First-principles data

Compound, Space group, Case, Functional, Remark, Result, measured
Li2BaGeTeSe3, Cm, -, r2SCAN+rVV10 shifted to the HSE06 gap, -, calculated absorption onset energy minus bandgap 1.09 eV; photon energy hν at the 10 per micron onset of direct absorption 3.38 eV; direct-transition absorption coefficient α(589 nm) 0.058 per μm; limiting efficiency of a 0.5-micrometre-thick solar cell based on the direct absorption spectrum 6.5 %, -
CuZn2AlTe4, I-42m, -, MACE-MPA-0 (machine-learned potential), -, shear modulus (VRH average) 20.90 GPa; Hill-averaged Young's modulus 54.42 GPa; C11 63.83 GPa; C12 36.91 GPa; C13 37.26 GPa; C33 61.06 GPa, -
gallium chromium molybdenum oxide (GaCrMoO₆), P4₂nm, at 600 K, r2SCAN+U, -, upper cut-off frequency enclosing 50% of the integrated spectral thermal conductivity κ(ω) 87 1/cm; upper cut-off frequency enclosing 90% of the integrated spectral thermal conductivity κ(ω) 244 1/cm, -
fluorite-type AuGa₂, -, -, PBEsol + SOC, -, energy below which phonons contribute half of the electrical resistivity at 77 K 7.4 meV, -
Ge2 Si3, I4̄m2, "neutral Ge vacancy (next to 2 Ge and 2 Si), 50-atom cell, Si-rich", MACE-MPA-0 (machine-learned potential), -, E_f 2.1 eV, -
strontium copper oxide (SrCuO₂), Cmcm, +2.4% shear strain between [010] and [001], GGA-PBEsol, -, minimum optical phonon frequency ω_min at the Γ point (imaginary modes negative) 83.04 1/cm, -
lanthanum cobalt antimonide (LaCo₂Sb₂), P4/nmm, -, r²SCAN, -, logarithmic derivative of the magnetic moment with respect to volume 2.36; bulk modulus (K) 107 GPa, -
Yb-Pd-In compound Yb₂Pd₂In, P4/mbm, -, r²SCAN, -, In NQCC (absolute value) 172 MHz; highest pure quadrupole resonance frequency of indium 28.7 MHz, -
monoclinic tungsten trioxide-type WO₃(010)–Ir(001) interface, -, -, r2SCAN+rVV10, this method failed a lab check: a work of adhesion's change between two substrates, ideal work of separation (W_sep) 0.83 J/m2; work of adhesion W_ad (at most 2γ_metal) 0.83 J/m2; Young–Dupré contact angle 140 °, -
a-O₀.₆₃₆₄Zr₀.₁₈₁₈Al₀.₁₈₁₈, -, Mn replacing Zr, HSE06, this method missed its lab check; a learned potential made the glass; often inside a band, site-to-site standard deviation of the vertical transition level (-1 → 0) relative to the valence band maximum 0.41 eV, -
Ba-Pd-Ga compound Ba₂PdGa₁₀, I4/mmm, "(101) surface, Ga termination above Pd", r²SCAN, -, workfunction 3.7 eV, -
potassium zinc phosphide (K₄ZnP₂), R3̄m, -, HSE06+D3, -, V/N 32 A^3/atom, volume 34.53 Å³/atom (diffraction)